Simulation summary

Within DFT (r2SCAN), rhombohedral Y<sub>4</sub>Ir<sub>3</sub> (R-3m, No. 166) is found to have a theoretical E<sub>gap</sub> of 0.00 eV.

Within r2SCAN+rVV10, monoclinic EuYCl<sub>4</sub> (C2/c, No. 15) is found to have a theoretical E<sub>gap</sub> of 0.00 eV.

orthorhombic RbAgBrCl (Cmcm, No. 63) was studied in hybrid DFT (HSE06), where its theoretical E<sub>gap</sub> equals 3.16 eV.

triclinic BaTi<sub>6</sub>O<sub>13</sub> (P-1, No. 2) was studied in r2SCANh, where its theoretical E<sub>gap</sub> equals 4.04 eV.

Ag2CdSiS4 (I-42m) was studied in DD-RSH-CAM with spin-orbit coupling, where its theoretical E<sub>gap</sub> equals 2.61 eV. When Ag2CdSiS4 (Pmn21) is measured, the band gap is 2.56 eV (powder, diffuse reflectance).

triclinic As<sub>4</sub>TeSe<sub>3</sub>Cl<sub>4</sub> (P1, No. 1) was studied in MN12-SX, where its theoretical E<sub>gap</sub> equals 1.51 eV.

Within DFT (r2SCAN), Sc6Ti2O13 (Amm2) is found to have a theoretical E<sub>gap</sub> of 3.85 eV.

Within hybrid DFT (HSE06), triclinic C<sub>9</sub>H<sub>11</sub>N<sub>3</sub>O<sub>2</sub>S (P-1, No. 2) is found to have a theoretical E<sub>gap</sub> of 2.80 eV.